{"compound": "monoclinic Cu2CdGeTe2Se2", "space_group": "C2, No. 5", "method": "r2SCAN", "rigidity modulus [GPa]": 24, "E [GPa]": 62}
{"compound": "Ca5Ag2Ga", "space_group": "I4/mcm", "system": "(101) surface, ending in Ca over Ag", "method": "r2SCAN", "work function Φ [eV]": 2.70}
{"compound": "ScAgGa4", "space_group": "Immm", "method": "r2SCAN", "Vzz(Ga) [×10²¹ V/m²]": 8.57, "quadrupole asymmetry parameter for gallium": 0.26, "Ga quadrupolar coupling magnitude [MHz]": 35.4, "highest nuclear quadrupole resonance frequency of gallium [MHz]": 17.9}
{"compound": "a-SiO2/largely crystalline HfO2 with a dipole layer of mixed oxide, 75% V plus 25% Ge", "method": "r2SCAN", "remark": "a learned potential made the glass", "change in threshold voltage [V]": -0.283, "added stack thickness Δt [Å]": 3.466, "excess energy per cation over the crystalline oxide [eV]": -0.073}
{"compound": "L21 Co2FeIn", "method": "r2SCAN", "volume per atom [Å^3/atom]": 13.1, "expt.": "volume = 11.67 Å³/atom (diffraction)"}
{"compound": "rhombohedral Lu4ZrTi3O14", "space_group": "R-3m, No. 166", "method": "r2SCAN", "volumetric mass density [g/cm³]": 7.418, "mean nearest-neighbour distance [Å]": 2.023, "lattice parameter a [Å]": 7.150, "length of lattice vector c [Å]": 17.58, "mean separation ⟨d⟩ between titanium and its 6 closest neighbors [Å]": 1.953, "mean separation ⟨d⟩ between zirconium and its 6 closest neighbors [Å]": 2.079}
{"compound": "monoclinic Y2NiPdO6", "space_group": "P21/c, No. 14", "method": "r²SCAN+U", "electron band mass [m₀]": 5.40}
{"compound": "orthorhombic Pd3Cd2In", "space_group": "Cmmm, No. 65", "method": "r2SCAN", "partial DOS of Pd 4d states at EF per eV and Pd atom": 0.22, "partial DOS of Cd 4d states at EF per eV and Cd atom": 0.009, "partial DOS of In 5s states at EF per eV and In atom": 0.092, "partial DOS of In 5p states at EF per eV and In atom": 0.48}
{"compound": "NH4Fe3(SO4)2(OH)6", "space_group": "C2", "method": "r²SCAN+U+rVV10", "calculated band gap Eg [eV]": 2.58}
{"compound": "tetragonal FePd5As", "space_group": "P4/mmm, No. 123", "method": "r2SCAN", "rigidity modulus [GPa]": 67, "E [GPa]": 178}
{"compound": "tetragonal Hf3GeO8", "space_group": "I-42m, No. 121", "method": "r²SCAN+D3(BJ)", "low-frequency dielectric constant": 22.0}
{"compound": "monoclinic Zn3Mo2O9(001)/antiperovskite K3OI(100) stack", "method": "r²SCAN+rVV10 with HSE06 band edges", "valence band offset (Zn3Mo2O9 relative to K3OI) [eV]": -1.85, "conduction band offset (Zn3Mo2O9 relative to K3OI) [eV]": 0.20}
{"compound": "rhombohedral Mg2Zn3Se4Te", "space_group": "R3m, No. 160", "method": "HSE06", "lowest optical-branch frequency at the BZ center (negative for an imaginary mode) [cm⁻¹]": 29.50}
{"compound": "monoclinic RbNaLi6Si2O8", "space_group": "C2/m, No. 12", "system": "conduction electrons", "method": "r²SCAN + spin-orbit coupling", "thermoelectric power (TEP) at 300 K with doping of 1e+18 per cubic centimetre [μV K⁻¹]": -414, "thermoelectric power (TEP) at 300 K with doping of 1e+19 per cubic centimetre [μV K⁻¹]": -222, "thermoelectric power (TEP) at 300 K with doping of 1e+20 per cubic centimetre [μV K⁻¹]": -73}
{"compound": "orthorhombic CaPd2Sn", "space_group": "Pmmn, No. 59", "method": "r2SCAN", "absorptive part of the interband relative permittivity at 0.5 eV": 17, "absorptive part of the interband relative permittivity at 0.75 eV": 26, "absorptive part of the interband relative permittivity at 1 eV": 24, "absorptive part of the interband relative permittivity at 1.25 eV": 23, "absorptive part of the interband relative permittivity at 1.5 eV": 19, "absorptive part of the interband relative permittivity at 2 eV": 10}
{"compound": "rhombohedral YInTeS", "space_group": "R3m, No. 160", "method": "r²SCAN+rVV10", "first-neighbor distance r(Y–S) [Å]": 2.70, "first-neighbor distance r(Y–Te) [Å]": 3.14, "first-neighbor distance r(In–Te) [Å]": 3.17}
{"compound": "perovskite gadolinium scandate (001)/orthorhombic barium titanate (010) interface", "method": "r²SCAN+rVV10", "ideal work of separation [J m-2]": 2.82, "d_min (film–substrate) [Å]": 2.03, "interface dipole (ID) [eV]": 0.262}
{"compound": "Y3ZrAl8", "space_group": "P3m1", "method": "r2SCAN", "single-crystal elastic constant C11 [GPa]": 198, "single-crystal elastic constant C12 [GPa]": 40.0, "single-crystal elastic constant C13 [GPa]": 48.0, "single-crystal elastic constant C33 [GPa]": 165, "single-crystal elastic constant C44 [GPa]": 77.4, "single-crystal elastic constant C14 [GPa]": 0.5}
{"compound": "monoclinic Na3UI2Cl6", "space_group": "C2/m, No. 12", "method": "r²SCAN+U shifted to the HSE06 gap", "index of refraction at 43° to the a-axis for a wavelength of 589 nm": 1.24, "real part of the refractive index for E ∥ b at 589 nm": 2.07, "refractive index (589 nm, 41° from c)": 2.33}
{"compound": "monoclinic iron arsenic sulfide (FeAsS)", "space_group": "P21/c, No. 14", "system": "(010) slab, AsS termination above Fe", "method": "r2SCAN", "E_surf [J m-2]": 1.29}
{"compound": "B20 iron monosilicide", "system": "-3% biaxial strain in the (110) plane", "method": "N12", "E_onset (α = 10 μm⁻¹) [eV]": 0.284, "optical reflectivity at a wavelength of 589 nm [%]": 47.54, "index of refraction n for 589 nm light": 3.932, "k (589 nm)": 2.378, "index of refraction n for 193 nm light": 2.936, "k (193 nm)": 2.456}
{"compound": "hexagonal La2Ni2GaAs", "space_group": "P-6m2, No. 187", "method": "PBEsol", "lowest optical-branch frequency at the BZ center (negative for an imaginary mode) [cm⁻¹]": 49.35, "e-ph resistivity at 300 K (I ∥ ab) [μΩ-cm]": 64.14, "phonon-induced electrical resistivity in the c direction at 300 K [μΩ-cm]": 181.7, "EPC constant λ": 0.725, "electron MFP at 300 K [nm]": 2.508}
{"compound": "cubic Sc3AlN4", "space_group": "Pm-3m, No. 221", "system": "at 4 GPa", "method": "PBEsol", "lowest optical-branch frequency at the BZ center (negative for an imaginary mode) [cm⁻¹]": 82.21}
{"compound": "monoclinic HfTa5C4", "space_group": "C2/m, No. 12", "method": "r2SCAN", "E_f [eV/atom]": -0.68}